orthorhombic BaInO (Pbcm) | a learned potential, harmonic, on a structure that the potential relaxed and DFT didn't | lowest Γ-point optical phonon frequency from a machine-learned potential (negative if imaginary): 16 cm^-1 | highest Γ-point phonon frequency without LO-TO splitting (machine-learning potential): 378 cm^-1 | phonon ω_min over cell-doubling q (ML potential, < 0 if imaginary): 12 cm^-1 | imaginary soft-mode frequency from an ML potential (most negative value, 0 if none): 0 cm^-1 | highest phonon frequency from a machine-learned interatomic potential: 405 cm^-1 | average vibrational frequency calculated with a machine-learned force field: 134 cm^-1
rhombohedral RbScS₂ (R3̄m) | HSE06 hybrid DFT | electronic part of the relative permittivity (ε_el): 4.81 | n: 2.19 | birefringence magnitude: 0.250 | sub-bandgap reflectance: 0.140 | optical polarizability: 13.0 Å³ per formula unit
trigonal Cs₃Pb₂SnCl₉ (P3̄m1) | r2SCAN+rVV10 | energy spacing of the two uppermost valence bands: 2.66 eV
tetragonal SrPt₄Si₄ (I4/m) | r2SCAN meta-GGA | plasma frequency ω_p: 2.78 eV | Fermi velocity v_F (rms): 5.24 ×10⁵ m/s | figure of merit ρ_0λ: 37.0 ×10⁻¹⁶ Ω m² | lowest Drude plasma frequency: 2.78 eV | ω_p,max: 2.79 eV | resistivity × MFP along the best axis: 36.3 ×10⁻¹⁶ Ω m²
Cu2ZnSnTe3Se (Cm) | HSE06 + SOC | 300 K undoped thermopower along the axis of third-highest σ: -254 μV K⁻¹ | 600 K undoped thermopower along the axis of third-highest σ: -151 μV K⁻¹ | 900 K undoped thermopower along the axis of third-highest σ: -120 μV K⁻¹
orthorhombic KGeON (Pca2₁) | r2SCAN meta-GGA | F_vib(50 K): 66 meV per atom | F_vib(100 K): 64 meV per atom | F_vib(200 K): 53 meV per atom | F_vib(298 K): 34 meV per atom | F_vib(600 K): -59 meV per atom | F_vib(1000 K): -238 meV per atom
cubic Ti₃Sb | PBEsol+DMFT | largest screened d-shell local moment in the paramagnetic phase: 0.329 μ_B | maximum instantaneous local moment of a d shell: 1.702 μ_B | quasiparticle mass renormalisation: 1.304
Hf4Si3AsTe4 (P-42m) | r2SCAN meta-GGA | phonon-limited resistivity at 300 K along the most conductive direction (r2SCAN): 12.12 micro-ohm cm | ratio of the largest to the smallest principal resistivity calculated with r2SCAN: 22.93 | phonon-limited resistivity at 77 K from the Ziman formula (r2SCAN): 2.24 micro-ohm cm | temperature coefficient of resistivity (TCR) due to electron-phonon scattering at 300 K, calculated with r2SCAN: 0.387 % per K | r2SCAN Drude scattering time τ at 300 K: 24.5 fs | ħω_p (r²SCAN): 3.35 eV
orthorhombic Ba₂Cu₂O₅ (Pna2₁) | AMSET without the carriers' screening of phonons (r2SCAN's bands fitted to HSE06's, with spin-orbit coupling) | p-type carrier mobility at 300 K computed with AMSET: 1 cm²/(V s) | p-type PF_max (AMSET, 300 K): 1.4 μW/(cm K²) | AMSET-predicted Seebeck coefficient α at n_h = 10¹⁹ cm⁻³ and T = 300 K: 474 μV K⁻¹ | peak p-type ZT at 300 K with an assumed lattice thermal conductivity: 0.04 | AMSET hole mobility along the second-best axis at 300 K: 1 cm²/(V s) | hole POP scattering rate at 300 K (undoped crystal): 264.0 per ps
cubic Rb₂CuRhCl₆ (Fm3̄m) | r2SCAN meta-GGA | avg. on-site spring constant k of Rb: 28 N/m | avg. on-site spring constant k of Cu: 30 N/m | avg. on-site spring constant k of Rh: 228 N/m | avg. on-site spring constant k of Cl: 60 N/m
orthorhombic LiRh₃ (Imm2) | r2SCAN meta-GGA | cell volume per atom: 13.2 Å3/atom
Ti2Fe3Si (Immm) | HSE06 hybrid DFT | computed direct band gap: 1.06 eV
orthorhombic Y₂Zn₃In (Fmmm) | r2SCAN meta-GGA | free-carrier plasma energy without interband screening: 3.96 eV | lowest bare plasma energy over all polarisations: 3.71 eV | lowest plasmon energy: 12.98 eV | plasmonic figure of merit −ε′/ε″ at 633 nm: 0.44 | solar absorptance α_s (opaque): 43 % | fraction of daylight transmitted by a 10-nm-thick film: 44 %
monoclinic Sr₃NiInO₆ (P2₁/c) | r2SCAN+U | saturation magnetization: 0.078 T
monoclinic Li₄Ca₂MgSi₂N₆ (C2/m), hole carriers | r2SCAN + SOC | S (900 K, doping 1e+18 cm⁻³): 812 μV K⁻¹ | S (900 K, doping 1e+19 cm⁻³): 614 μV K⁻¹ | S (900 K, doping 1e+20 cm⁻³): 415 μV K⁻¹ | S (900 K, doping 1e+21 cm⁻³): 219 μV K⁻¹
monoclinic Ca₂CdTeO₆ (P2₁/c) | r2SCAN meta-GGA | pressure coefficient of the band gap dE_g/dP: 46.3 meV/GPa | computed volumetric deformation potential of the energy gap: -6.15 eV | computed direct-gap volume deformation potential a_V: -6.10 eV | bulk modulus (K): 133 GPa
monoclinic ordered Sn₀.₅Ge₀.₅Te (C2), neutral vacant tin site (Va_Sn) (site 3 of 3), 36-atom cell, from the pure elements | HSE06 hybrid DFT (remark: doubtful: it includes the strain energy of another functional's geometry) | defect formation energy: 1.02 eV
tetragonal Ra₂Cr₂OSe₂F₂ (I4/mmm) | r2SCAN meta-GGA | abs(m_spin) on Cr (SOC): 3.06 μ_B
barytocalcite Ba₀.₅Ca₀.₅CO₃, potassium on the barium site (K_Ba), in the growth that favours it most | r2SCAN with HSE06 band edges (remark: further charges may be stable) | defect formation enthalpy with the Fermi energy at midgap: -1.17 eV
film of Ni₃Sn₄ (100) on tantalum dioxide (100) | r2SCAN+rVV10 | shortest interfacial contact distance: 1.89 Å
cubic Cd₃BeS₄ (P4̄3m) | r2SCAN meta-GGA | highest longitudinal piezoelectric constant e: 0.25 C m⁻² | maximum longitudinal piezoelectric strain coefficient: 3.8 pC/N | largest piezoelectric shear constant d: 6.6 pC/N | hydrostatic piezoelectric strain coefficient (magnitude): 0.0 pC/N | largest longitudinal piezoelectric voltage constant: 47.0 mV m/N | largest electromechanical coupling k_t²: 0.7 %
monoclinic Zr₅O₂ (C2/c) | r2SCAN+rVV10 | K_0: 154 GPa
tetragonal Co₂PdFe₄ (I4mm) | GGA-PBEsol | electronic density of states near the Fermi level (within about 0.2 eV): 0.738 states/eV per atom | spin polarisation near the Fermi level: -28.80 % | largest local magnetic moment (spin contribution): 2.786 μ_B
tetragonal Cs₂RbAg₂Br₇ (I4/mmm) | r2SCAN+rVV10 | density of states at the Fermi level: 0.18 per eV per atom
trigonal In₂AlAs₂Sb (P3m1) | r2SCAN meta-GGA | computed band gap: 0.00 eV
tetragonal Zr₄CoZn (P4/mcc) | r2SCAN meta-GGA | saturation magnetization: 0.053 T | spin polarization at E_F: -5 %
monoclinic C₄H₇N₃Se₂ (P2₁/c) | r2SCAN+rVV10 (remark: doubtful: the cells may differ in a second way, such as a distortion that only some of them made, so their differences needn't come from the stated change) | reciprocal of the direction-averaged inverse hole effective mass: 1.013 m0
tetragonal LaBiOSe₂ (P4/nmm) | HSE06 + SOC | effective mass of electrons: 0.14 m0
trigonal InB₂NSb₂ (P3m1), on the lattice of GaB2NSb2 | GGA-PBEsol | electronic density of states near the Fermi level (within about 0.2 eV): 0.076 states/eV per atom | shear modulus (VRH average): 60.47 GPa | isotropic Young's modulus in the Voigt–Reuss–Hill (VRH) scheme: 158.9 GPa | single-crystal elastic constant C11: 246.2 GPa | single-crystal elastic constant C12: 97.43 GPa | single-crystal elastic constant C13: 75.54 GPa
Tm2Sn2O7 (Fd-3m) | r2SCAN meta-GGA (remark: 4f levels left out) | energy above the ground-state hull: 0.0 meV per atom | theoretical density: 8.36 g cm⁻³ | formation energy per atom including spin-orbit coupling: -2.867 eV per atom
trigonal LiCdGaF₆ (P3̄1c) | r2SCAN meta-GGA | Pugh's ductility index (B/G): 2.36 | P-wave velocity V_P: 5.13 km s⁻¹ | shear wave velocity: 2.67 km s⁻¹ | average sound velocity: 2.99 km s⁻¹ | Debye characteristic temperature: 391 K | glass limit of κ_lat: 1.1 W/(m·K)
Sr2CeIrO6 (P21/c) | HSE06 hybrid DFT | computed band gap: 1.27 eV; vs lab value: band gap = 0.3 eV (activation fit to high-temperature resistivity)